How well do first-principles methods describe orthorhombic NdFeO3?

Electronic dielectric constant: calculated: r2SCAN+U shifted to the HSE06 gap 4.9; HSE06, on the structure from r2SCAN+U 5.13; r2SCAN+U and HSE06 5.13; HSE06 hybrid DFT 5.13; HSE06, on the structure from r2SCAN 5.14 | experiment: 5.36 (orthorhombic perovskite, single crystal, along a, 300 K, IR reflectivity above phonon frequencies); 5.34 (orthorhombic perovskite, single crystal, along c, 300 K, IR reflectivity above phonon frequencies); 5.53 (orthorhombic perovskite, single crystal, along b, 300 K, IR reflectivity above phonon frequencies)
Band gap: calculated: r2SCAN+U, with Nd³⁺ and U = 5 eV 2.68 eV | experiment: 2.06 eV (optical gap, orthorhombic)
Volume: calculated: r2SCAN+U 11.94 Å³/atom; r2SCAN meta-GGA 11.85 Å³/atom; PBE+D3 11.91 Å³/atom; BEEF-vdW 12.29 Å³/atom; HSEsol 11.55 Å³/atom; DFT (PBE) 12.11 Å³/atom; PBE+U 12.2 Å³/atom; RPBE 12.49 Å³/atom; revTPSS 11.85 Å³/atom; DFT-LDA 10.55 Å³/atom; DFT (PBEsol) 11.62 Å³/atom; r2SCAN+D4 11.79 Å³/atom; PBE0 11.85 Å³/atom; AM05 11.65 Å³/atom | experiment: 11.82 Å³/atom (293 K, diffraction)
Density: calculated: r2SCAN+U 6.9 g/cm³; r2SCAN meta-GGA 6.94 g/cm³; r2SCANh 6.97 g/cm³; HSE06 hybrid DFT 6.95 g/cm³; r2SCAN+U+rVV10 6.96 g/cm³ | experiment: 7.01 g/cm³ (orthorhombic); 6.96 g/cm³ (single crystal, X-ray density, X-ray diffraction)
Formation energy: calculated: HSE06 hybrid DFT -2.691 eV/atom; DFT-LDA -2.646 eV/atom; PBE+D3 -2.41 eV/atom; BEEF-vdW -2.414 eV/atom; B3LYP -2.774 eV/atom; revPBE+D3 -2.339 eV/atom; PBE0 -2.714 eV/atom; DFT (PBE) -2.352 eV/atom; revTPSS -2.42 eV/atom; BLYP -2.452 eV/atom; r2SCAN+U -2.805 eV/atom; r2SCAN meta-GGA -2.763 eV/atom; revPBE -2.201 eV/atom; DFT (PBEsol) -2.423 eV/atom | experiment: -1362 kJ/mol, or -2.824 eV/atom (formation enthalpy, 298.15 K); -1358 kJ/mol, or -2.814 eV/atom (formation enthalpy, 298.15 K, solid-state electrochemical cells and DSC)
Highest zone-center phonon (calculated without LO-TO splitting): calculated: r2SCAN meta-GGA 636 cm⁻¹; r2SCAN+U 659 cm⁻¹ | experiment: 647.5 cm⁻¹ (single crystal, 300 K, polarized Raman)